First-principles data

Calculations on Sr5Si2N6 [C2/c] with DFT (r2SCAN) yield a vibrational entropy at 50 K of 29 J/(mol K), a vibrational entropy at 100 K of 91 J/(mol K), a vibrational entropy at 200 K of 204 J/(mol K), a vibrational entropy at 298 K of 295 J/(mol K), a vibrational entropy at 600 K of 490 J/(mol K) and a vibrational entropy at 1000 K of 647 J/(mol K).
With PBEsol+DMFT, we obtain for ordered W0.5Mo0.5(111) [Fd-3m] (3.6 Å film) a coefficient of the T-linear term in the electronic heat capacity of 7.860 mJ/(mol K²).
Calculations on hexagonal niobium diboride (NbB2) with PET-OMAD-S (machine-learned potential) yield a frequency of the lowest Γ-point optical mode (negative values denote imaginary frequencies) of 402.6 cm-1, a direction-averaged CLTE at 300 K of 8.115 ppm/°C, a linear thermal expansion coefficient perpendicular to the c axis at 300 K of -4.010 ppm/°C, a linear expansion coefficient α∥c at 300 K of 32.36 ppm/°C, a mean Gruneisen parameter ⟨γ⟩ (300 K) of 2.014 and a Cp at 300 K of 50.64 J/(mol K). In experiments on it, the linear thermal expansion coefficient is 8 10⁻⁶/K, the linear thermal expansion coefficient is 5.51 10⁻⁶/K (polycrystal, in the basal plane, 298 to 1023 K, high-temperature X-ray diffraction), the linear thermal expansion coefficient is 8.5 10⁻⁶/K (powder, along c, 300 K, high-temperature X-ray diffraction) and the heat capacity is 48 J/(mol K) (hexagonal).
Calculations on ZrNi2Ge [P63/mmc] with PBEsol+DMFT yield a coefficient of the T-linear term in the electronic heat capacity of 9.552 mJ/(mol K²).
With r2SCAN+rVV10, we obtain for Ge17Se48Te35 glass (remark: a learned potential made the glass) a vibrational entropy (300 K) of 5.38 k_B per atom and a phonon zero-point energy of 23.6 meV atom⁻¹.
With r2SCAN+rVV10, harmonic, we obtain for Sb2Te2S [R-3m] a high-to-low edge ratio of the lowest-lying vibrational band gap at the r2SCAN level (1 if no gap opens) of 1, a zero-point energy (r2SCAN) of 19.7 meV atom⁻¹ and a r2SCAN vibrational entropy at 298 K of 225.0 J/(mol K). In the lab, it shows a standard entropy of 200.2 J/(mol K) (298 K, EMF of concentration cells).
With r2SCAN+rVV10, we obtain for InSn2Bi [P4/mmm] an energy above the ground-state hull of 162 meV atom⁻¹, a cohesive energy of 2.89 eV/atom, a N(EF) of 0.39 per eV per atom, an unrenormalised electronic heat capacity coefficient of 3.72 mJ/(mol K²), a D_calc of 8.34 g cm⁻³ and a formation energy per atom including spin-orbit coupling of 0.146 eV/atom.
Calculations on TaNi9Sn2 [P4/mmm] with DFT (r2SCAN) yield an energy above the ground-state hull of 0.0 meV atom⁻¹, a cohesive energy of 4.91 eV/atom, a N(EF) of 0.32 per eV per atom, an unrenormalised electronic heat capacity coefficient of 9.0 mJ/(mol K²), a D_calc of 10.6 g cm⁻³ and a formation energy per atom including spin-orbit coupling of -0.212 eV/atom.
With r2SCAN+rVV10, we obtain for La4YTe5 [I4/mmm] an energy above the ground-state hull of 20 meV atom⁻¹, a cohesive energy of 5.15 eV/atom, a N(EF) of 0.65 per eV per atom, an unrenormalised electronic heat capacity coefficient of 15.2 mJ/(mol K²), a D_calc of 6.49 g cm⁻³ and a formation energy per atom including spin-orbit coupling of -1.763 eV/atom.
With DFT (r2SCAN), we obtain for Nb6InGa [R-3] an energy above the ground-state hull of 48 meV atom⁻¹, a cohesive energy of 5.61 eV/atom, a N(EF) of 1.26 per eV per atom, an unrenormalised electronic heat capacity coefficient of 23.76 mJ/(mol K²) and a D_calc of 8.58 g cm⁻³.
Calculations on KAu5 [P6/mmm] with r2SCAN, harmonic, at constant volume yield a Cv (r2SCAN, harmonic, T = 298 K) of 146.4 J/(mol K).
With DFT (r2SCAN), we obtain for CuAuAl2O4 [P-6m2] a constant-volume heat capacity (Cv, 50 K) of 22.4 J/(mol K), a constant-volume heat capacity (Cv, 100 K) of 52.0 J/(mol K), a constant-volume heat capacity (Cv, 200 K) of 108.0 J/(mol K), a constant-volume heat capacity (Cv, 298 K) of 143.2 J/(mol K), a constant-volume heat capacity (Cv, 600 K) of 181.6 J/(mol K) and a constant-volume heat capacity (Cv, 1000 K) of 192.8 J/(mol K).
Calculations on Ni6Rh5Cu [Cmmm] with DFT (r2SCAN) yield an energy above the ground-state hull of 33 meV atom⁻¹, a cohesive energy of 4.89 eV/atom, a N(EF) of 0.79 per eV per atom, an unrenormalised electronic heat capacity coefficient of 22.4 mJ/(mol K²) and a D_calc of 10.53 g cm⁻³.
With harmonic phonons in HSE06 (as a correction to r2SCAN's), we obtain for kotoite (trimagnesium diborate) (Mg3(BO3)2) a lattice vibrational entropy at 298 K from HSE06 harmonic phonons of 136 J/(mol K), a harmonic vibrational specific heat Cv at T = 298 K calculated with HSE06 of 172 J/(mol K), an upper edge divided by lower edge of the lowest-frequency gap in the HSE06 phonon spectrum (set to 1 without a gap) of 1.04, a HSE06 highest zone-center phonon frequency without the non-analytical correction of 1350 cm-1, a largest imaginary phonon frequency (HSE06, given as negative, 0 if none) of 0 cm-1 and a wavenumber of the lowest-lying q = 0 optical phonon at the HSE06 level (negative for an unstable mode) of 153 cm-1.
With DFT (r2SCAN), we obtain for Mo4P3 [Pnma] an energy above the ground-state hull of 23 meV atom⁻¹, a cohesive energy of 5.25 eV/atom, a N(EF) of 0.51 per eV per atom, an unrenormalised electronic heat capacity coefficient of 8.40 mJ/(mol K²) and a D_calc of 7.88 g cm⁻³.
With DFT (r2SCAN), we obtain for TiNiSb [F-43m] a constant-volume heat capacity (Cv, 50 K) of 18.9 J/(mol K), a constant-volume heat capacity (Cv, 100 K) of 46.8 J/(mol K), a constant-volume heat capacity (Cv, 200 K) of 65.7 J/(mol K), a constant-volume heat capacity (Cv, 298 K) of 70.5 J/(mol K), a constant-volume heat capacity (Cv, 600 K) of 73.8 J/(mol K) and a constant-volume heat capacity (Cv, 1000 K) of 74.4 J/(mol K).
With DFT (PBEsol), we obtain for W3Cr [Pm-3n] a frequency of the lowest Γ-point optical mode (negative values denote imaginary frequencies) of 105.9 cm-1, a direction-averaged CLTE at 300 K of 4.718 ppm/°C, a mean Gruneisen parameter ⟨γ⟩ (300 K) of 1.656, a Cp at 300 K of 95.36 J/(mol K) and a standard entropy at 298.15 K of 125.72 J/(mol K).
Calculations on Zr3TaGa2N2 [P3m1] with PBEsol+DMFT at 600 K with a fixed double counting yield a magnetic-ion contribution to the states at the poorer edge of the DMFT gap (0 if there is no gap or a wide band sets it) of 0.00 % and an electronic heat capacity coefficient by DMFT of 8.40 mJ/(mol K²).
With DFT (r2SCAN), we obtain for Ba2CuGa3Ge4 [P-4m2] an energy above the ground-state hull of 77 meV atom⁻¹, a cohesive energy of 3.59 eV/atom, a N(EF) of 0.32 per eV per atom, an unrenormalised electronic heat capacity coefficient of 7.6 mJ/(mol K²) and a D_calc of 6.32 g cm⁻³.
Calculations on Ag7Al3 [C2/m] with DFT (r2SCAN) yield an energy above the ground-state hull of 28 meV atom⁻¹, a cohesive energy of 3.12 eV/atom, a N(EF) of 0.26 per eV per atom, an unrenormalised electronic heat capacity coefficient of 6.1 mJ/(mol K²) and a D_calc of 8.40 g cm⁻³.
With DFT (r2SCAN), we obtain for Sc4Ni3PtSb4 [P-43m] a direction-averaged CLTE at 300 K of 9.597 ppm/°C, a mean Gruneisen parameter ⟨γ⟩ (300 K) of 1.657, a Cp at 300 K of 284.5 J/(mol K) and a standard entropy at 298.15 K of 377.0 J/(mol K).
With DFT (r2SCAN), we obtain for Sc3Rh2Ge3 [Cmcm] an energy above the ground-state hull of 30 meV atom⁻¹, a cohesive energy of 5.31 eV/atom, a N(EF) of 0.46 per eV per atom, an unrenormalised electronic heat capacity coefficient of 8.64 mJ/(mol K²) and a D_calc of 6.61 g cm⁻³.
Calculations on SrTaO3 [Pnma] with DFT (r2SCAN) yield a vibrational entropy at 50 K of 10.0 J/(mol K), a vibrational entropy at 100 K of 35.0 J/(mol K), a vibrational entropy at 200 K of 82.0 J/(mol K), a vibrational entropy at 298 K of 119.0 J/(mol K), a vibrational entropy at 600 K of 196.5 J/(mol K) and a vibrational entropy at 1000 K of 257.5 J/(mol K).
With DFT (r2SCAN), we obtain for Y8Ni [P-62m] an energy above the ground-state hull of 35 meV atom⁻¹, a cohesive energy of 4.24 eV/atom, a N(EF) of 1.14 per eV per atom, an unrenormalised electronic heat capacity coefficient of 24.12 mJ/(mol K²) and a D_calc of 4.73 g cm⁻³.